{"formula": "Fe2Mn2Sc4Si3Ge", "sg": "Pm, monoclinic", "case": "(010)-plane biaxial strain: -3%", "xc": "PBEsol+DMFT", "largest lasting moment of a d shell in the paramagnet [μB]": 2.549, "largest instantaneous moment of a d shell [μB]": 2.994}
{"formula": "3R-ScAgO2", "case": "Sc-on-Ag antisite", "xc": "r²SCAN with HSE06 band edges", "zero phonon line (hole capture at charge +1) [eV]": 2.00, "relaxation energy (hole capture at charge +1) [eV]": 0.41, "mean phonon energy (hole capture at charge +1) [meV]": 45, "classical barrier to nonradiative capture (hole capture at charge +1) [eV]": 1.56, "emission peak if radiative (hole capture at charge +1) [eV]": 1.59, "emission width at 300 K (hole capture at charge +1) [eV]": 0.38}
{"formula": "barium titanium oxide Ba3Ti2O7", "sg": "Fmm2, orthorhombic", "xc": "DFT (r2SCAN)", "energy above hull [meV/atom]": 5, "cohesive energy [eV/atom]": 6.28, "density [g/cm³]": 5.96}
{"formula": "iron rhodium arsenide FeRhAs6", "sg": "C2/m, monoclinic", "xc": "DFT (r2SCAN)", "electrons per atom (filled shells, As 4p)": 3.3, "band centre from the Fermi level (filled shells, As 4p) [eV]": -3.58}
{"formula": "C15H9ClO", "sg": "P21, monoclinic", "xc": "r²SCAN+rVV10", "hole mass (along a) [m_e]": 1.7}
{"formula": "Pd5Sn3 intermetallic", "sg": "Cmmm, orthorhombic", "xc": "DFT (r2SCAN)", "energy of formation [eV/atom]": -0.46}
{"formula": "LiSbF6", "sg": "R-3, rhombohedral", "xc": "r²SCAN with HSE06 band edges", "remark": "only lower bounds", "p type limit above valence band [eV]": 0.73}
{"formula": "nickel boride Ni3B", "sg": "Pnma, orthorhombic", "case": "(120)-oriented surface, non-spin-polarized", "xc": "DFT (r2SCAN)", "surface energy [J/m2]": 2.73}
{"formula": "Dy2Cr2Fe12Al3 intermetallic", "sg": "R-3m, rhombohedral", "case": "(10-10)-oriented surface", "xc": "DFT (r2SCAN)", "work function [eV]": 3.94}
{"formula": "Mg8Ag2Sn intermetallic", "sg": "Imm2, orthorhombic", "xc": "DFT (r2SCAN)", "shear modulus [GPa]": 19.0, "Young's modulus [GPa]": 50.5, "Poisson ratio": 0.33, "density [g/cm³]": 3.77, "hydrostatic bulk modulus [GPa]": 48.8, "universal anisotropy index": 0.29}
{"formula": "CuSbS4", "sg": "C2/c", "xc": "AK13", "remark": "doubtful", "mean electron mass [m_e]": 1.27}
{"formula": "Zn3SeS2", "sg": "Cc, monoclinic", "xc": "DFT (r2SCAN)", "energy of formation [eV/atom]": -0.94}
{"formula": "Cu2ZrSe2S", "sg": "C2/m", "xc": "r²SCAN shifted to the HSE06 gap", "refractive index at long wavelengths": 3.12, "electronic permittivity": 9.71, "refractive index at 589 nm": 3.82, "birefringence at long wavelengths": 0.093, "birefringence at 589 nm": 0.357, "onset of direct absorption at 1 per μm [eV]": 1.44}
{"formula": "Sr2PdAuGa4 intermetallic", "sg": "Amm2, orthorhombic", "xc": "DFT (r2SCAN)", "electrons per atom (filled shells, Ga 4p)": 2.4, "band centre from the Fermi level (filled shells, Ga 4p) [eV]": -2.63}
{"formula": "CoGa2S4", "sg": "I-4", "xc": "DFT (r2SCAN)", "mean Bader basin volume (Co) [Å³]": 13.0, "mean Bader basin volume (Ga) [Å³]": 12.5, "mean Bader basin volume (S) [Å³]": 26.7}
{"formula": "Zr3Al2 intermetallic", "sg": "P42/mnm, tetragonal", "case": "(001)-oriented surface, top layer 2 Zr, then Al", "xc": "DFT (r2SCAN)", "work function [eV]": 3.21}
{"formula": "Zr4PtCu intermetallic", "sg": "I422, tetragonal", "case": "(100)-plane biaxial strain: -1%", "xc": "hybrid DFT (HSE06)", "computed band gap [eV]": 0.00}
{"formula": "calcium cobalt germanide CaCo5Ge3", "sg": "Cmcm, orthorhombic", "xc": "DFT (r2SCAN)", "field gradient Vzz (Ca) [×10²¹ V/m²]": 2.21, "field gradient's asymmetry (Ca)": 0.52, "quadrupole coupling size (Ca) [MHz]": 2.18, "highest NQR line (Ca) [MHz]": 0.453}
{"formula": "zincblende InP", "case": "substitutional Sn impurity at the In site next to a substitutional S impurity at the P site", "xc": "hybrid DFT (HSE06)", "remark": "shallow levels aren't counted", "highest stable charge [e]": 2, "lowest stable charge [e]": 0}
{"formula": "barium palladium oxide BaPd2O3", "sg": "I41/amd, tetragonal", "xc": "DFT (r2SCAN)", "hole mass (in the ab plane) [m_e]": 2.0, "hole mass (along c) [m_e]": 5.3}
{"formula": "NdCu9Al2 intermetallic", "sg": "I41/amd, tetragonal", "xc": "DFT (r2SCAN)", "plasma frequency [eV]": 4.29, "rms Fermi velocity [×10⁵ m/s]": 4.36, "resistivity times mean free path [×10⁻¹⁶ Ω m²]": 12.9, "lowest plasma frequency [eV]": 4.27, "highest plasma frequency [eV]": 4.31, "resistivity times mean free path along best axis [×10⁻¹⁶ Ω m²]": 12.5}
{"formula": "potassium lead beryllium bromide KPbBeBr5", "sg": "C2/c, monoclinic", "xc": "r²SCAN+rVV10", "mean Bader basin volume (K) [Å³]": 23.5, "mean Bader basin volume (Pb) [Å³]": 25.4, "mean Bader basin volume (Be) [Å³]": 2.2, "mean Bader basin volume (Br) [Å³]": 41.7}
{"formula": "Fe2Co3Zn intermetallic", "sg": "P-3m1, trigonal", "xc": "MACE-MPA-0 (machine-learned potential)", "lowest optical phonon at the zone centre (negative if imaginary) [cm⁻¹]": 90.62}
{"formula": "defect chalcopyrite Ga2CdTe4", "xc": "r²SCAN+rVV10", "hole mass (in the ab plane) [m_e]": 0.57, "hole mass (along c) [m_e]": 0.60}
{"formula": "F-43m AgI (111)A/P41212 TeO2 (100) stack, lattice match 3", "xc": "r²SCAN+rVV10 with HSE06 band edges", "valence offset (film less substrate) [eV]": 1.42, "conduction offset (film less substrate) [eV]": -0.431}
{"formula": "C14H22I2N2O4PtS2", "sg": "P-1, triclinic", "xc": "r²SCAN+rVV10", "electrons per atom (filled shells, I 5p)": 5.4, "band centre from the valence band top (filled shells, I 5p) [eV]": -1.23}
{"formula": "sodium thallium neptunium chloride NaTl2NpCl6", "sg": "C2/m, monoclinic", "xc": "r²SCAN+rVV10 shifted to the HSE06 gap", "refractive index at long wavelengths": 1.84, "electronic permittivity": 3.38, "refractive index at 589 nm": 1.88, "birefringence at long wavelengths": 0.040, "birefringence at 589 nm": 0.049, "Abbe number": 28}
{"formula": "magnesium platinum neptunium oxide Mg2PtNpO8", "sg": "Cmmm, orthorhombic", "xc": "DFT (r2SCAN)", "volume [Å³/atom]": 11.6}
{"formula": "CoGa3 intermetallic", "sg": "P42/mnm, tetragonal", "xc": "DFT (r2SCAN)", "energy of formation [eV/atom]": -0.19, "lab value": "formation enthalpy = -118 kJ/mol (by high-temperature direct synthesis calorimetry)"}
{"formula": "radium strontium hydride Ra6Sr7H26", "sg": "C2/m, monoclinic", "xc": "hybrid DFT (HSE06)", "computed band gap [eV]": 2.84}
{"formula": "Sr2FeO3F", "sg": "P4/nmm", "xc": "r²SCAN+U", "electron density of states mass [m_e]": 16, "effective density of conduction states at 300 K [per cm³]": 1.6e+21, "distance to the next conduction band of its spin [eV]": 0.00, "hole mass [m_e]": 1.3, "hole density of states mass [m_e]": 4.7, "effective density of valence states at 300 K [per cm³]": 2.6e+20}
{"formula": "P4/mmm TiAl (101)/R-3 CaSnO3 (0001) interface", "xc": "r²SCAN+rVV10", "shortest distance across [Å]": 2.13, "interface dipole [eV]": 4.30}